Calculated properties

r²SCAN run on TcOsInO6 (space group P-42_1m, no. 113) finished: energy above competing phases = 16 meV/atom
PBEsol run on TiCoCu2 (space group P4mm) finished: computed band gap = 0.00 eV
r2SCAN+rVV10 run on GaNH2 (space group P-3m1, no. 164) finished: density = 3.37 g/cm³, energy above competing phases = 46 meV/atom, cohesive energy = 3.44 eV/atom
r²SCAN run on B-type promethium oxide finished: density = 7.34 g/cm³, energy above competing phases = 11 meV/atom; vs expt.: density 7.48 g/cm³ (B-form (monoclinic))
PBE run on iron monoantimonide (FeSb) (space group P6_3/mmc, no. 194), (11-20) slab, 8.0-Å-thick slab finished: surface energy = 1.20 J/m2
r2SCAN+U run on chromia (Cr2O3) (space group Pn-3m, no. 224) finished: largest atomic moment = 2.47 μB, magnetisation = 0.00 T, lead of parallel spins over the best other order = -40 meV per magnetic atom; vs expt.: Cr2O3 (R-3c): ordered moment 2.76 μB (for Cr, extrapolated to 0 K)
r2SCAN+rVV10 run on VOBr (space group Pmmn) finished: density = 4.54 g/cm³, energy above competing phases = 16 meV/atom, cohesive energy = 5.09 eV/atom; vs expt.: density 4.53 g/cm³ (X-ray density)
r²SCAN run on AlB2-type zirconium diboride finished: density = 6.07 g/cm³, energy above competing phases = -279 meV/atom, cohesive energy = 7.07 eV/atom, states at Fermi level = 0.09 per eV per atom; vs expt.: density 6.1 g/cm³ (hexagonal, hP3), cohesive energy 484.15 kcal/mol (derived from the formation enthalpy)
PBEsol run on ZrSiP (space group Pnma, no. 62) finished: density = 5.08 g/cm³, states at Fermi level = 0.64 per eV per atom
r²SCAN run on BiAgO2 (space group R-3m, no. 166) finished: density = 7.87 g/cm³
PBEsol run on Al7InN8 (space group P3m1, no. 156), biaxially strained by +1% in the (10-10) plane finished: hole mass (harmonic mean over directions) = 0.774 m_e, energy relative to the unstrained cell = 2.472 meV/atom, mean in-plane stress, positive in tension = 3.690 GPa
r²SCAN run on fluorite-type LuH2 (space group Fm-3m), +2.25% biaxial strain in the (001) plane finished: phonon-limited resistivity at 300 K = 15.1 μΩ cm; vs expt.: unstrained LuH2 (cubic fluorite, Fm-3m): resistivity 9.3 μΩ cm (295 K, four-probe resistivity)
r²SCAN run on (001) MoTi4SiSb2 surface (space group I4/mcm, no. 140) finished: surface energy = 1.54 J/m2
HSE06 run on Si2(NH3)O4 (space group R3) finished: formation energy = -1.85 eV/atom
r²SCAN run on CaZn2As2 (space group P-3m1) finished: formation energy = -0.81 eV/atom
PBEsol run on C11b PdTi2 finished: resistivity at 300 K of a square wire 8 nm wide = 26.8 μΩ cm